Computed values

Formula; Symmetry; System; measured; Functional; Atomic volume [Å3/atom]
FeCu2SbO6; P1, #1; -; -; r2SCAN+U; 10.6
BaSbO3; R-3, #148; -; -; HSE06; 15.2
Sc3TaO; Pm-3m; -; -; r2SCAN+D3(BJ); 17.0
C18H9F4NO2; P-1, #2; -; -; r2SCAN+rVV10; 10.1
Sr3CaN2Br2; R-3m; -; -; PBEsol; 22.7
VNiO4; C2/m, #12; -; -; r2SCAN+U; 11.1
Ru6Gd2CsSi4As2; I4/mmm, #139; -; -; r²SCAN; 19.4
YPb2TlBr8; P2/m, #10; -; -; r2SCAN+rVV10; 36.0
CuNi4Nd; Cmmm, #65; -; -; SevenNet-l3i5 (machine-learned potential); 14.2
ilmenite sodium bismuthate; R-3, #148; -; volume = 14.30 Å³/atom (diffraction); r²SCAN; 14.3
Sr2CdO3; Immm; -; -; r2SCAN0; 15.4
CsBrF2; Pnnm, #58; at 2 GPa; -; PET-MAD-S 1.6+D3(BJ) (machine-learned potential); 23.8
Al5N4P; I-4m2, #119; -; -; r2SCAN-L; 11.9
Sr2Mn2O5; Ima2; -; Sr2Mn2O5 (Pbam): volume = 12.58 Å³/atom (diffraction); r2SCAN+U; 13.4
CaNiGaSi; R3m; -; -; r²SCAN; 18.4
B4AsP3; P-43m, #215; -; -; HSE06; 12.1
K2Zn(CN)4; Fd-3m; -; volume = 22.41 Å³/atom (diffraction); HSE06+D3; 21.9
Mg26PbSe27; Fm-3m, #225; -; -; B3LYP; 21.5
Co2HfGa; P4/mmm; -; -; vdW-DF3-opt2; 13.4
Bi2Ba4O; I4mm, #107; -; -; mBEEF; 38.1
Cu3Ni; Cmmm, #65; -; -; r²SCAN; 11.2
LaF3 (lanthanum fluoride); P6_3/mmc, #194; -; volume = 13.70 Å³/atom (diffraction); r²SCAN; 13.7
AlMn3MoAs4; Ama2, #40; -; -; r2SCAN+rVV10; 18.0
Ta2Ti3WRu6; Immm; -; -; PET-OMat-S (machine-learned potential); 15.2
LiNa7Te4; P-43m, #215; -; -; PBEsol; 30.7
Hg2CsCl2; P4/mmm, #123; -; -; r2SCAN+rVV10; 35.0
Cd4Sb2Te; I4/mmm, #139; -; -; HSE06; 32.9
PdTiHf; P4/nmm, #129; -; -; r²SCAN; 17.6
ZrSiC2; P3m1; -; -; r²SCAN; 13.4
C12H14N4O2; P2_1/c, #14; at 6 GPa; C12H14N4O2 (P21/c) at ambient pressure: volume = 9.33 Å³/atom (288 K, diffraction); rVV10; 7.2
Ru3HfB; Pm-3m, #221; -; -; r²SCAN; 13.7
AmRbSe2; R-3m, #166; -; -; r2SCAN+rVV10; 31.7